Simulation summary

Task: estimate the r²SCAN result for trigonal AuPbBi (#156).
Answer: atomic volume 29.5 Å^3/atom

Q: What does r²SCAN+U give for trigonal NaMgUCl6 (#163)?
A: The atomic volume is 27.0 Å^3/atom.

Q: What does r²SCAN+U give for rhombohedral SrFeTi(PO4)3 (#161)?
A: The atomic volume is 13.1 Å^3/atom.

Q: What does r²SCAN give for Na3As-type sodium antimonide?
A: The atomic volume is 29.0 Å^3/atom.
Experimentally, Na3Sb (P63/mmc) has a volume of 29.48 Å³/atom (diffraction).

Task: estimate the r²SCAN+rVV10 result for monoclinic Tl2InAlSe4 (#5).
Answer: atomic volume 29.3 Å^3/atom

Task: estimate the r²SCAN+U result for tetragonal BiCrWO6 (#102).
Answer: atomic volume 12.3 Å^3/atom

Task: estimate the r²SCAN result for monoclinic NaTiNbSe4 (#8).
Answer: atomic volume 23.6 Å^3/atom

Task: estimate the AM05 result for Zn4HgO5 (C2/m).
Answer: atomic volume 10.6 Å^3/atom

Q: What does HSE give for hexagonal KLiS (#194)?
A: The atomic volume is 22.8 Å^3/atom.

Q: What does r²SCAN give for MgAu2I4 (P2/m)?
A: The atomic volume is 38.0 Å^3/atom.

Q: What does r²SCAN give for monoclinic Tl2Pt(CN)4 (#14)?
A: The atomic volume is 19.6 Å^3/atom.
As measured, Tl2Pt(CN)4 (P21/c) has a volume of 19.66 Å³/atom (diffraction).

Task: estimate the r²SCAN result for rhombohedral cesium hexafluoroosmate(V) (#148).
Answer: atomic volume 17.8 Å^3/atom

Q: What does r²SCAN give for rhombohedral Sc3Ir4In (#166)?
A: The atomic volume is 16.5 Å^3/atom.

Q: What does r²SCAN+rVV10 give for monoclinic Sr2GeCl6 (#14)?
A: The atomic volume is 26.0 Å^3/atom.

Task: estimate the r²SCAN+SOC result for tetragonal Mo2Ru (#123).
Answer: atomic volume 15.1 Å^3/atom

Task: estimate the BEEF-vdW result for rhombohedral Ti2Al3Ir3 (#166).
Answer: atomic volume 15.1 Å^3/atom